First-principles data

| compound | symmetry | case | functional | remark | result | experiment |
|---|---|---|---|---|---|---|
| Pd3AuSb6Te2 | R-3 | - | r²SCAN | - | formation energy -0.25 eV per atom | - |
| Zr2Pd2GaBi | I-42d | - | r²SCAN | - | static dielectric constant 24.4 | - |
| V2CrRu | P4/mmm | - | r²SCAN | - | magnetisation 0.004 T; spin polarisation at Fermi level 64 % | - |
| P4_2/m PdS(001) covered by Fm-3m PbSe(100) | - | - | r²SCAN+rVV10 with HSE06 band edges | - | valence offset (film less substrate) 0.55 eV | - |
| Ca3CdCl8 | R-3m | - | r²SCAN+rVV10 shifted to the HSE06 gap | - | refractive index at 589 nm (across c) 1.75; refractive index at 589 nm (along c) 1.71 | - |
| KMnP4O12 | C2/m | - | r²SCAN+U | - | energy above hull 0.0 meV/atom; density 2.59 g/cm³ | - |
| PdCr2O6 | Pnnm | - | r²SCAN+U | - | net magnetic moment 0.00 μB per atom | - |
| Hf4CTe5 | C2/m | - | HSE | - | calculated band gap with spin-orbit coupling 0.00 eV | - |
| CuAg2In4 | C2/m | - | r²SCAN | metallic, and in good metals electrons carry most of the heat | bulk over shear modulus 3.50; longitudinal sound speed 3.34 km/s; transverse sound speed 1.52 km/s; mean sound speed 1.71 km/s; Debye temperature 185 K; minimum lattice thermal conductivity 0.47 W/(m K) | - |
| Cu5S4 | I-42m | - | r²SCAN | - | field gradient Vzz (S) 3.50 ×10²¹ V/m²; field gradient's asymmetry (S) 0.03; quadrupole coupling size (S) 5.88 MHz; highest NQR line (S) 2.94 MHz | - |
| amorphous Ni57Ta43 alloy | - | - | r²SCAN | a learned potential made the glass; this method failed its lab check | total thermal conductivity (600 K) 9.62 W/(m K) | - |
| Y2Mg3Ag2 | C2/m | - | r²SCAN | - | elastic constant (C44) 42.8 GPa; elastic constant (C55) 19.7 GPa; elastic constant (C66) 36.1 GPa; elastic constant (C15) -1.6 GPa; elastic constant (C25) 0.1 GPa; elastic constant (C35) 6.2 GPa | - |
| Pt3As2 | Ibam | - | r²SCAN | - | interband ε2 (0.5 eV) 50; interband ε2 (0.75 eV) 47; interband ε2 (1 eV) 46; interband ε2 (1.25 eV) 42; interband ε2 (1.5 eV) 33; interband ε2 (2 eV) 19 | - |
| K4Cu3(HAsO4)2(AsO4)2 | P2_1/c | - | r²SCAN+U | - | energy above hull 0.0 meV/atom; density 3.73 g/cm³ | - |
| K3Fe(PO4)2 | P-3m1 | - | HSE | - | calculated least direct gap 3.21 eV | - |
| Tl3WBr2Cl6 | P-1 | - | r²SCAN+U+rVV10 | - | energy above hull 111 meV/atom; density 5.40 g/cm³ | - |
| PdPt2Cu2 | Cmmm | - | r²SCAN | - | volume 14.0 Å³ per atom | - |
| LaMnO4 | I41/amd | - | r²SCAN+U | - | rms displacement along one axis at 0 K (La) 0.034 Å; rms displacement along one axis at 0 K (Mn) 0.039 Å; rms displacement along one axis at 0 K (O) 0.064 Å | - |
| Nb4P2S21 | C2 | - | r²SCAN+rVV10 shifted to the HSE06 gap | - | refractive index at long wavelengths 2.50; electronic permittivity 6.27; refractive index at 589 nm 2.68; birefringence at long wavelengths 0.197; birefringence at 589 nm 0.286; onset of direct absorption at 1 per μm 2.53 eV | - |
| strontium gallium tantalate | I4/m | point defect Li_{Sr}, Δμ at the growth limit of lowest defect ΔHf | r²SCAN with HSE06 band edges | - | formation energy with Fermi level at valence band top (charge +1) 2.11 eV; formation energy with Fermi level at valence band top (charge 0) 2.64 eV; formation energy with Fermi level at valence band top (charge -1) 3.38 eV | - |
| tungsten tetraboride | P6_3/mmc | - | BEEF-vdW | - | volume 8.3 Å³ per atom | - |
| LaAuCd | P-62m | - | r²SCAN | - | plasma frequency 3.67 eV; rms Fermi velocity 3.90 ×10⁵ m/s; resistivity times mean free path 15.7 ×10⁻¹⁶ Ω m²; lowest plasma frequency 3.36 eV; highest plasma frequency 4.22 eV; resistivity times mean free path along best axis 11.9 ×10⁻¹⁶ Ω m² | - |
| Li2NiP2O7 | P2_1 | - | r²SCAN+U shifted to the HSE06 gap | - | refractive index at long wavelengths 1.60; electronic permittivity 2.57; refractive index at 589 nm 1.61; birefringence at long wavelengths 0.014; birefringence at 589 nm 0.016; Abbe number 70 | - |
| LaZn2GaGe | P4/nmm | - | r²SCAN | - | states at the Fermi level per eV per atom of its element (La 5d) 0.26; states at the Fermi level per eV per atom of its element (La 4f) 0.072; states at the Fermi level per eV per atom of its element (Zn 3d) 0.006; states at the Fermi level per eV per atom of its element (Ga 4s) 0.047; states at the Fermi level per eV per atom of its element (Ga 4p) 0.16; states at the Fermi level per eV per atom of its element (Ge 4s) 0.008 | - |
| TaNi3 | Fmmm | - | r²SCAN | - | volume 12.0 Å³ per atom | TaNi3 (Pmmn): volume 12.34 Å³/atom (diffraction) |
| lithium hydrogen fluoride | R-3m | conduction-band electrons | r²SCAN with spin–orbit coupling | - | Seebeck coefficient at 900 K (doping 1e+18 per cm³) -599 μV/K; Seebeck coefficient at 900 K (doping 1e+19 per cm³) -402 μV/K; Seebeck coefficient at 900 K (doping 1e+20 per cm³) -211 μV/K; Seebeck coefficient at 900 K (doping 1e+21 per cm³) -69 μV/K | - |
| Na2PdC2 | P-3m1 | hole transport | r²SCAN with spin–orbit coupling | The undoped crystal's own electrons and holes change the coefficient by 10 μV/K or more up to 10¹⁹ per cm³ at 900 K, and the second set's often at heavier doping and lower temperature too. Those values hang on the gap, and on giving electrons and holes the same relaxation time. r2SCAN usually makes a gap too narrow. HSE06 gives these bands a gap of 1.49 eV | Seebeck coefficient at 300 K (doping 1e+18 per cm³) 647 μV/K; Seebeck coefficient at 300 K (doping 1e+19 per cm³) 450 μV/K; Seebeck coefficient at 300 K (doping 1e+20 per cm³) 263 μV/K; Seebeck coefficient at 300 K (doping 1e+21 per cm³) 122 μV/K | - |
| ordered Hf0.5Zr0.5O2 | Pc | Sc_{Hf}–Sc_{Hf}, ordered alloy | r²SCAN | - | binding energy (positive if they attract) (Sc_Hf(0) + Sc_Hf(0) → Sc_Hf–Sc_Hf(0)) 0.65 eV; binding energy (positive if they attract) (Sc_Hf(-1) + Sc_Hf(-1) → Sc_Hf–Sc_Hf(-2)) -0.13 eV | - |
| Fm-3m PbSe(100) covered by Fm-3m SrF2(110) | - | - | r²SCAN+rVV10 with HSE06 band edges | - | valence offset (film less substrate) -5.04 eV; conduction offset (film less substrate) 3.72 eV | - |
| ZnNiCoF6 | P-31c | - | r²SCAN+U | - | elastic constant (C11) 181 GPa; elastic constant (C12) 98.5 GPa; elastic constant (C13) 91.2 GPa; elastic constant (C33) 125 GPa; elastic constant (C44) 59.0 GPa; elastic constant (C15) -0.9 GPa | - |
| Li2AuPS4 | I-4 | - | HSE | - | calculated least direct gap 3.07 eV; calculated band gap with spin-orbit coupling 3.01 eV; calculated least direct gap with spin-orbit coupling 3.01 eV | - |
| Fe2PdAg | P4/nmm | - | r²SCAN | - | volume 14.1 Å³ per atom | - |